* Mo$_{2}$O$_{5}$ (space group I$\bar{4}$, #82): DFT (r2SCAN) (remark: the magnetic order is undecided) highest magnetic moment on any atom 0.53 μ_B, saturation magnetic polarisation J$_{s}$ 0.03 T, spin polarization ratio at the Fermi energy (absolute value) 9 %, energetic preference for ferromagnetism over the lowest-lying alternative ordering 2 meV per magnetic atom
* V$_{3}$ZnO$_{7}$ (space group P$\bar{1}$, #2), calculated at 300 K: r²SCAN+U upper cut-off frequency enclosing 50% of the integrated spectral thermal conductivity κ(ω) for 100 nm grains 55 cm⁻¹, upper cut-off frequency enclosing 90% of the integrated spectral thermal conductivity κ(ω) for 100 nm grains 251 cm⁻¹
* PdZnF$_{6}$ (space group R$\bar{3}$, #148): DFT (r2SCAN) formation energy relative to the convex hull 0.0 meV per atom, atomisation energy per atom 3.26 eV atom⁻¹, crystal density 4.91 g/cm³; vs experiment: density = 4.9 g/cm³ (LiSbF6 type, X-ray)
* Cs2MgBrClI2 (space group Immm): DFT (LDA) ε$_{s}$ 7.1
* SnS2 (space group R-3m): DFT (r2SCAN) computed band gap E$_{g}$ 1.40 eV; vs experiment: SnS2 (P-3m1): band gap = 2.2 eV (n-type)
* AlNiYb (space group P$\bar{6}$2m, #189): DFT (r2SCAN) Ni–Al nearest-neighbor distance 2.53 angstrom, Yb–Ni nearest-neighbor distance 2.83 angstrom
* KH$_{2}$F$_{4}$ (space group P$\bar{1}$, #2): r²SCAN+rVV10 formation enthalpy -1.88 eV atom⁻¹
* Al$_{13}$Mn$_{2}$ (space group P$\bar{1}$, #2), (010) facet, Al-terminated, with MnAl$_{2}$ beneath: DFT (r2SCAN) vertical relaxation of surface aluminum (negative towards the centre of the slab) -0.39 angstrom
* PdLiIO$_{6}$ (space group P$\bar{3}$1c, #163): DFT (r2SCAN) I–O nearest-neighbor distance 1.90 angstrom, Pd–O nearest-neighbor distance 1.99 angstrom, Li–O nearest-neighbor distance 2.23 angstrom
* ScGa(BO3)2 (space group R-3): GW (G₀W₀@r²SCAN) computed smallest direct gap 8.02 eV, QP renormalization factor Z$_{VBM}$ 0.79, quasiparticle weight at the conduction band minimum 0.80, computed energy gap including spin-orbit interaction 7.82 eV, computed direct gap E$_{g}$,dir with spin-orbit coupling included 8.02 eV
* Ni$_{4}$SbAs$_{3}$ (space group Cmcm, #63): DFT (PBEsol) crystal density 8.25 g/cm³, formation energy with respect to competing phases 23 meV per atom, density of states at the Fermi energy 0.56 per eV per atom
* PuSr$_{2}$Rb$_{3}$O$_{6}$ (space group C2/m, #12): r²SCAN+U zz component of the Sr electric-field-gradient tensor in its principal axis system 8.77 ×10²¹ V/m², asymmetry parameter of the electric field gradient at Sr 0.04, magnitude of the Sr quadrupole coupling constant 64.7 MHz, highest Sr NQR frequency 10.8 MHz
* AlY$_{2}$ (space group Pnma, #62), (100) facet, Y-terminated, with Y and Al beneath: DFT (r2SCAN) surface energy γ 1.26 J/m²
* tetragonal MgF$_{2}$(101) covered by rhombohedral InSe(0001): r²SCAN+rVV10 work of interfacial separation 0.22 J/m², shortest nearest-neighbor distance across the interface 2.97 angstrom, potential step due to the interface dipole -0.33 eV
* TiTe$_{2}$ (space group R$\bar{3}$m, #166): r²SCAN+rVV10 net magnetic moment μ 0.00 μ_B/atom
* SbAsTe$_{3}$ (space group Pnma, #62): r²SCAN+rVV10 magnitude of the As quadrupole coupling constant 50.3 MHz, highest As NQR frequency 25.2 MHz
* Bi₃AlO (space group Pm3̄m): TPSS V/N 24.0 A^3/atom
* alpha-KB$_{3}$H$_{8}$: DFT (r2SCAN) vibrational Helmholtz free energy at 50 K 196 meV per atom, vibrational Helmholtz free energy at 100 K 194 meV per atom, vibrational Helmholtz free energy at 200 K 187 meV per atom, vibrational Helmholtz free energy at 298 K 177 meV per atom, vibrational Helmholtz free energy at 600 K 124 meV per atom, vibrational Helmholtz free energy at 1000 K 17 meV per atom
* MoTa$_{3}$ (space group P4/nmm, #129): DFT (r2SCAN) Ta–Mo nearest-neighbor distance 2.77 angstrom, closest Ta–Ta contact distance 2.83 angstrom
* CuSbN$_{2}$ (space group I$\bar{4}$2d, #122): hybrid DFT (HSE06) V/N 13.4 A^3/atom
* C$_{5}$H$_{5}$BrClN (space group Pca2$_{1}$, #29): r²SCAN+rVV10 V/N 12.2 A^3/atom; vs experiment: volume = 12.89 Å³/atom (297 K, diffraction)
* Na$_{2}$LiN$_{3}$H$_{6}$ (space group P4$_{2}$/m, #84): DFT (r2SCAN) formation enthalpy -0.47 eV atom⁻¹
* Ca$_{3}$Te$_{2}$Se (space group Immm, #71): r²SCAN + SOC intrinsic Seebeck coefficient along the a axis at 900 K -69 uV/K, intrinsic b-axis thermopower at 900 K -382 uV/K, undoped c-axis Seebeck coefficient at 900 K -300 uV/K
* VRuAs (space group F-43m): DFT (r2SCAN) VB1–VB2 splitting 0.00 eV